Simulation summary

PBEsol gives SrCu2Al2Si (Cmmm) a density of 4.85 g/cm³ and an electronic density of states at the Fermi level N(EF) of 0.28 per eV per atom.
HSE06 gives the (10-10) surface of Ta2RuFe3 (P63/mmc) (12.4-Å-thick slab) a work function Φ of 4.28 eV.
HSE06, on the structure from r2SCANh, of the electrons alone, at long wavelengths predicts that ZnInAsTe (R3m) has a HSE06 refractive index of 3.070 and a birefringence at the HSE06 level of 0.041.
LDA predicts that LaIr2B2 (Fddd) has a heat of formation of -0.73 eV atom⁻¹.
r2SCAN+U+rVV10 predicts that EuNi(OH)2Cl2 (P3m1) has a μ_0M_s of 0.50 T and a spin polarization at EF of 100 %.
r2SCAN predicts that Ag4Au4Sn (I4/mmm) has an average volume per atom of 18.0 Å3/atom.
r2SCAN gives ScInAl2N4 (C2/m) an average volume per atom of 10.1 Å3/atom.
HSE06 predicts that In on Cd's site in HgCdS2 (Pna21) has a (+1/0) level relative to the valence band maximum of 1.32 eV and a donor ionization energy (+1/0) of 0.00 eV.
r2SCAN predicts that Ca2Pt3O8 (R-3m) has a density of 7.67 g/cm³, a formation energy ΔEcp relative to the most competing phases of -19 meV per atom and a cohesive energy of 4.92 eV atom⁻¹.
r2SCAN with HSE06 band edges predicts that interstitial Sb in MgSb2O4 (P42/mbc) (remark: further charges may be stable) has an acceptor ionization energy (0/−1) of 2.65 eV and a (0/−1) level's depth below the conduction band minimum of 0.77 eV.
r2SCAN predicts that Sc2InC (P63/mmc) has a G-modulus of 61 GPa and a modulus of elasticity in tension of 150 GPa.
r2SCAN gives pseudobrookite-type Al2TiO5 an E_above_hull of 23 meV per atom, a cohesive energy of 6.55 eV atom⁻¹ and a density of 3.72 g/cm³. In the lab, it shows a density of 3.68 g/cm³.
r2SCAN predicts that TiVGe (P4/nmm) (remark: elastically unstable) has an elastic modulus c11 of 174 GPa, an elastic modulus c12 of 177 GPa, an elastic modulus c13 of 80.4 GPa, an elastic modulus c33 of 321 GPa, an elastic modulus c44 of 92.8 GPa and an elastic modulus c66 of 152 GPa.
r2SCAN predicts that La2Ni2GeP (P-6m2) has a Vzz at the La nucleus of -7.58 ×10²¹ V/m², a La-site field-gradient asymmetry parameter of 0.00, a La NQCC (absolute value) of 37.8 MHz, a highest ν_NQR(La) of 8.10 MHz, a Vzz at the Ge nucleus of 1.24 ×10²¹ V/m² and a Ge-site field-gradient asymmetry parameter of 0.00.
r2SCAN+rVV10 gives CaIn2Se4 (Cmcm) a nearest-neighbour bond length d(In–Se) of 2.63 Å and a nearest-neighbour bond length d(Ca–Se) of 2.88 Å.
HSE06 predicts that W2TiSi2C5 (R3m) (+3% uniaxial deformation along [0001]) has an average volume per atom of 12.0 Å3/atom.
r2SCAN gives the Pb 4f core level of Ca2Tl8Pb (P4/mmm) (reference: lead, in space group 225) a Fermi-level-referenced binding energy (BE) of 136.56 eV, a shift in binding energy of -0.34 eV, an initial-state contribution to the core-level shift of -0.31 eV and a final-state part of the XPS binding energy shift of -0.03 eV.
r2SCAN predicts that CrFe5Pt6 (Cmmm) has a Cr 3d partial density of states at the Fermi level per eV per Cr atom of 0.84, a Fe 3d partial density of states at the Fermi level per eV per Fe atom of 0.79 and a Pt 5d partial density of states at the Fermi level per eV per Pt atom of 0.25.
r2SCAN gives SrWAs3 (C2/m) an average volume per atom of 27.3 Å3/atom.
PBEsol gives Ti2Ga (P63/mmc) an elastic stiffness coefficient c33 of 239.5 GPa, an elastic stiffness coefficient c44 of 70.81 GPa, a VRH Poisson's ratio of 0.275, an isotropic aggregate VP of 6.158 km s⁻¹, a polycrystalline transverse sound velocity of 3.429 km s⁻¹ and a Debye temperature (elastic) of 455.5 K.
r2SCAN gives Ba2Ga2SiO7 (P21) a mh* along b of 2.9 m₀.
r2SCAN0 predicts that Li2O (Fm-3m) has an isotropic modulus of rigidity of 80.3 GPa, an isotropic Young's modulus of 187 GPa, an isotropic transverse contraction ratio of 0.165, an elastic stiffness coefficient c11 of 230 GPa, an elastic stiffness coefficient c12 of 24.7 GPa and an elastic stiffness coefficient c13 of 24.7 GPa. Experimentally, it has a Young's modulus of 140 GPa (ceramic), a C11 of 202 GPa (300 K, inelastic neutron scattering) and a C12 of 21.5 GPa (300 K, inelastic neutron scattering).
r2SCAN gives NbMnSi (P-62m) a mean linear thermal expansivity at 100 K of 3.5 10⁻⁶/K, a mean linear thermal expansivity at 200 K of 6.6 10⁻⁶/K, a mean linear thermal expansivity at room temperature of 7.7 10⁻⁶/K, a mean linear thermal expansivity at 400 K of 8.2 10⁻⁶/K, a mean linear thermal expansivity at 500 K of 8.5 10⁻⁶/K and a mean linear thermal expansivity at 700 K of 8.7 10⁻⁶/K.
r2SCAN+rVV10 gives BaIn2Te2Se2 (Cccm) (temp. 300 K) a cubic-to-harmonic force ratio in percent at classical thermal displacements of 20, a percent of heat-carrying phonon scattering due to four-phonon processes of 8 and a Wigner coherence term as a percentage of total κL of 7.